Computed values

bismuth tantalate in No. 18 was studied in hybrid DFT (HSE06), where its calculated E$_{g}$ (direct) equals 3.17 eV, its density ρ equals 9.21 g cm⁻³ and its signed distance to the hull of all other phases (positive above) equals 156 meV/atom. Experiment gives BiTaO4 (phase not stated) a density of 9.149 g/cm³ (from XRD lattice parameters). Experiment gives BiTaO4 (P-1) a band gap of 3.06 eV (powder, UV-vis diffuse reflectance). alpha-aluminum fluoride in No. 167 was studied in DFT (PBE), where its calculated E$_{g}$ (direct) equals 7.56 eV. In the lab, it shows a band gap of 11.0 eV (approximate value). CrRbSCl in No. 129 was studied in hybrid DFT (HSE06), where its calculated E$_{g}$ (direct) equals 2.10 eV. Within hybrid DFT (HSE06), yttrium metaborate in No. 187 is found to have a calculated E$_{g}$ (direct) of 6.06 eV. Within hybrid DFT (HSE06), NbGaSr$_{2}$O$_{6}$ in No. 87 is found to have a calculated E$_{g}$ (direct) of 4.96 eV. Measurements on it find a band gap of 3.8 eV (powder, diffuse reflectance). Pr$_{4}$Ra$_{3}$O$_{9}$ in No. 146 was studied in DFT (PBEsol) (remark: 4f levels left out), where its calculated E$_{g}$ (direct) equals 2.88 eV. Within hybrid DFT (HSE06), cotunnite-type strontium hydride in No. 62 is found to have a calculated E$_{g}$ (direct) of 4.92 eV. Within hybrid DFT (HSE06), Na3AsS4 in I-43m is found to have a calculated E$_{g}$ (direct) of 2.69 eV.